DFT results

1. TlRbTe3 (Imm2, orthorhombic): DFT (r2SCAN) density ρ 5.92 g cm⁻³, energy relative to competing phases 20 meV/atom, cohesive energy per atom 2.47 eV atom⁻¹
2. Y2CaC6 (C2/m, monoclinic): DFT (r2SCAN) net magnetic moment μ 0.0 μ_B/atom
3. BeCdSSe (P3m1), -3.6% biaxial strain in the (0001) plane: PBEsol+D3(BJ) volume per atom 19 Å^3/atom
4. Ru4ThSr (P-3m1, trigonal): DFT-PBE formation energy from the elements 0.0 eV atom⁻¹
5. Zr3Y4O12 (R3, rhombohedral): DFT (r2SCAN) calculated electronic band gap 4.6 eV
6. LaCuOS (P4/nmm), (100) surface, 6.0 Å film: DFT-PBE surface ionization energy 3.6 eV
7. Li3B2 (P-6m2, hexagonal): DFT (r2SCAN) density ρ 1.05 g cm⁻³, cohesive energy per atom 3.56 eV atom⁻¹, DOS at the Fermi level 0.24 per eV per atom
8. PtGe (P63/mmc, hexagonal), keeping the PtSn lattice: PBEsol+SOC density of states N(E) averaged over approximately EF ± 0.2 eV 0.552 states/eV per atom, average electron speed at the Fermi level 6.357 10⁵ m/s
9. AlNaK2P2 (Ibam, orthorhombic): DFT-PBE density ρ 2.04 g cm⁻³, energy relative to competing phases -53 meV/atom, cohesive energy per atom 2.77 eV atom⁻¹ [experiment: AlNaK2P2 (phase not stated): density 2.1 g/cm³ (orthorhombic, X-ray density)]
10. rock-salt SrSe (Fm-3m), -1.6% uniaxial strain along [110]: PBE0@PBE calculated smallest direct gap 4.328 eV [experiment: unstrained SrSe (NaCl structure, Fm-3m): smallest direct gap 4.47 eV (2 K, at X)]
11. TiSSe (P63mc, hexagonal), free-standing 2D crystal, thickness 1 layer: PBE+D3(BJ) cleavage energy 0.5 J/m2
12. MnLiCs2Cl6 (P42/mnm, tetragonal): DFT-PBE density ρ 3.18 g cm⁻³, energy relative to competing phases 29 meV/atom, cohesive energy per atom 3.17 eV atom⁻¹
13. GaInNAs (R3m, rhombohedral): DFT-PBEsol (remark: doubtful) average electron speed at the Fermi level 4.539 10⁵ m/s
14. CdTiO3 (P21/c): DFT (r2SCAN) density ρ 6.01 g cm⁻³, energy relative to competing phases 55 meV/atom, cohesive energy per atom 5.35 eV atom⁻¹ [experiment: CdTiO3 (perovskite type, Pnma): density 6.33 g/cm³ (X-ray cell volume)]
15. BeKF3 (Pbcm, orthorhombic): hybrid DFT (HSE06) calculated smallest valence-to-conduction band separation at the same k-point 9.73 eV
16. ordered CsIn0.5Ga0.5Br3 (Fm-3m, cubic): r2SCAN+rVV10 formation energy from the elements -1.4 eV atom⁻¹
17. KRbO (P4/nmm, tetragonal): hybrid DFT (HSE06) calculated smallest valence-to-conduction band separation at the same k-point 3.21 eV
18. KSrMo2O6 (F-43m): r2SCAN+U volume per atom 13 Å^3/atom
19. MgSiO3 ilmenite: PET-OMAD-S (machine-learned potential) C44 103.2 GPa, ω_max(Γ) of the simulation cell 774.0 cm⁻¹, νH 0.238, longitudinal wave velocity of the polycrystalline aggregate 9.815 km s⁻¹, vt (polycrystal) 5.753 km s⁻¹, Debye temperature ΘD from the average sound velocity 918.2 K [experiment: C44 106 GPa (ilmenite, single crystal), Poisson's ratio 0.24 (akimotoite), longitudinal speed of sound 10.11 km/s (ilmenite, 298 K, VRH aggregate from single-crystal moduli), transverse speed of sound 5.89 km/s (akimotoite), Debye temperature 943 K (from elastic constants, from the density and sound velocities measured by Weidner and Ito)]
20. SnCsBrCl2 (P4/mbm, tetragonal): r2SCAN+rVV10 density ρ 3.88 g cm⁻³, energy relative to competing phases 14 meV/atom, cohesive energy per atom 3.26 eV atom⁻¹
21. Pt5Pd3P (Cmcm, orthorhombic): DFT (r2SCAN) net magnetic moment μ 0.0 μ_B/atom
22. K3AuGe4 (Pmmn): DFT (r2SCAN) density ρ 4.13 g cm⁻³, energy relative to competing phases -53 meV/atom, cohesive energy per atom 3.00 eV atom⁻¹
23. SnHf3B (Pm-3m, cubic): r2SCAN+rVV10 formation energy from the elements -0.5 eV atom⁻¹
24. Zn2MgO3 (P3m1, trigonal), 17% unlike-species pairs, P3m1 ordering: DFT-PBE volume per atom 12 Å^3/atom